Task: give the experimental result for TbNi12B6 (Cmc21, 76 atoms per cell, diffraction).
Answer: cell volume 773.7 Å³, or 10.18 Å³ per atom

Task: give the experimental result for CuMnSb (cubic half-Heusler, F-43m, 12 atoms per cell).
Answer: cell volume 225.6 Å³, or 18.80 Å³ per atom

Q: What cell volume has been measured for CoPH6NO5 (Pmn21, 28 atoms per cell, 293 K, diffraction)?
A: 236.4 Å³, or 8.44 Å³ per atom.

Q: What cell volume has been measured for K5NaCe2S6O24 (C2/m, Z = 2, 173 K, diffraction)?
A: 1087 Å³, or 14.30 Å³ per atom.

Task: give the experimental result for LaRuSn3 (Pm-3n, 40 atoms per cell).
Answer: cell volume 933.4 Å³, or 23.34 Å³ per atom

Q: What cell volume has been measured for Sr2CuClO2 (P3121, Z = 3, diffraction)?
A: 384.1 Å³, or 21.34 Å³ per atom.

Q: What cell volume has been measured for Pr4Si3S12 (rhombohedral, R3c, hexagonal axes, 114 atoms per cell, hexagonal setting)?
A: 2508 Å³, or 22.00 Å³ per atom.

Q: What cell volume has been measured for Ta (A15 (beta-W type), Pm-3n, 8 atoms per cell, 85 K, powder X-ray diffraction)?
A: 147.3 Å³, or 18.41 Å³ per atom.

Task: give the experimental result for Cs2Cu3SnF12 (hexagonal uniform kagome, room-temperature phase, R-3m, hexagonal axes, Z = 3, 300 K, hexagonal setting, earlier experiment).
Answer: cell volume 900.3 Å³, or 16.67 Å³ per atom

Task: give the experimental result for In2Cu2O5 (Pna21, Z = 4, diffraction).
Answer: cell volume 426.7 Å³, or 11.85 Å³ per atom

Q: What cell volume has been measured for TiCo2 (TiCo2(c), cubic, Fd-3m, 24 atoms per cell)?
A: 299.6 Å³, or 12.48 Å³ per atom.

Q: What cell volume has been measured for ZnCr2O4 (Fd-3m, 56 atoms per cell, diffraction)?
A: 571.2 Å³, or 10.20 Å³ per atom.

Task: give the experimental result for Nd(OH)3 (P63/m, Z = 2).
Answer: cell volume 133.5 Å³, or 9.54 Å³ per atom

Task: give the experimental result for C4H5 (Pbca, 72 atoms per cell, 150 K, diffraction).
Answer: cell volume 703.6 Å³, or 9.77 Å³ per atom

Task: give the experimental result for CrGeTe3 (R-3, hexagonal axes, 30 atoms per cell, powder X-ray diffraction).
Answer: cell volume 831.1 Å³, or 27.70 Å³ per atom

Task: give the experimental result for Gd3GaO6 (Cmc21, Z = 4, 293 K, diffraction).
Answer: cell volume 556.1 Å³, or 13.90 Å³ per atom

Task: give the experimental result for CaMnBi2 (P4/nmm, 8 atoms per cell, 295 K, neutron powder diffraction).
Answer: cell volume 223.9 Å³, or 27.99 Å³ per atom

Task: give the experimental result for La4Mn2As5 (P-3m1, 11 atoms per cell, single crystal, 295 K, single-crystal X-ray diffraction).
Answer: cell volume 288.6 Å³, or 26.23 Å³ per atom

Q: What cell volume has been measured for WO3 (tetragonal, P4/nmm, 8 atoms per cell, 1223 K, high-temperature X-ray powder diffraction)?
A: 109 Å³, or 13.62 Å³ per atom.

Task: give the experimental result for CsTbSiS4 (P212121, Z = 4, diffraction).
Answer: cell volume 750.5 Å³, or 26.80 Å³ per atom

Q: What cell volume has been measured for UV2O8 (Pnma, 44 atoms per cell, diffraction)?
A: 699.7 Å³, or 15.90 Å³ per atom.

Q: What cell volume has been measured for LaFe4P12 (Im-3, 34 atoms per cell, single crystal, 300 K, synchrotron X-ray azimuthal scan)?
A: 480.7 Å³, or 14.14 Å³ per atom.

Q: What cell volume has been measured for ZrP2O7 (K6_1, Pa-3, Z = 4)?
A: 551.4 Å³, or 13.78 Å³ per atom.

Task: give the experimental result for NaAl11O17 (β-alumina, P63/mmc, 58 atoms per cell).
Answer: cell volume 606.2 Å³, or 10.45 Å³ per atom